Simulation summary

tetragonal Mg2PdIn (P4/mmm), (102) surface plane, top layer Mg, then PdIn by DFT-r2SCAN -> specific surface energy 0.83 J/m²
amorphous HfAl2O5, Ni on Al's site, mean over sites, Fermi level at the valence band's top, against fcc Ni and fcc Al by DFT-r2SCAN (remark: the same calculation in HSE06 failed its lab check; a learned potential made the glass) -> formation energy in charge state +1 5.72 eV, formation energy in charge state 0 6.19 eV, formation energy in charge state -1 7.73 eV, formation energy in charge state -2 11.69 eV
zinc-blende InSb (F-43m) by r2SCAN+rVV10, Reuss's bound at 300 K -> incompressibility 45 GPa [experiment: bulk modulus = 46.6 GPa (300 K, from measured elastic constants)]
hexagonal Zr4SnC2P (P-6m2) by DFT-r2SCAN -> ε2 at 0.5 eV excluding the intraband (Drude) term 32, ε2 at 0.75 eV excluding the intraband (Drude) term 33, ε2 at 1 eV excluding the intraband (Drude) term 23, ε2 at 1.25 eV excluding the intraband (Drude) term 26, ε2 at 1.5 eV excluding the intraband (Drude) term 29, ε2 at 2 eV excluding the intraband (Drude) term 19
tetragonal Zr2Co (I4/mcm) by DFT-r2SCAN -> magnon energy bandwidth 216 meV, highest magnon speed 71 km/s
orthorhombic YAgTe2 (Amm2) by r2SCAN+rVV10 -> silver electric field gradient (Vzz) -1.65 ×10²¹ V/m², quadrupole asymmetry parameter for silver 0.66, yttrium electric field gradient (Vzz) -4.54 ×10²¹ V/m², quadrupole asymmetry parameter for yttrium 0.63
tetragonal HgInBr (P4/nmm) by r2SCAN+rVV10 -> hyperbolic spectral bandwidth Δ(ħω) 0.55 eV, absorptive part ε2 of the interband dielectric function averaged from 800 to 2500 nm 3.0
Y2Pd3AuSn4 (P-4m2) by DFT-r2SCAN -> ε2 at 3 eV excluding the intraband (Drude) term 11, ε2 at 5 eV excluding the intraband (Drude) term 7.1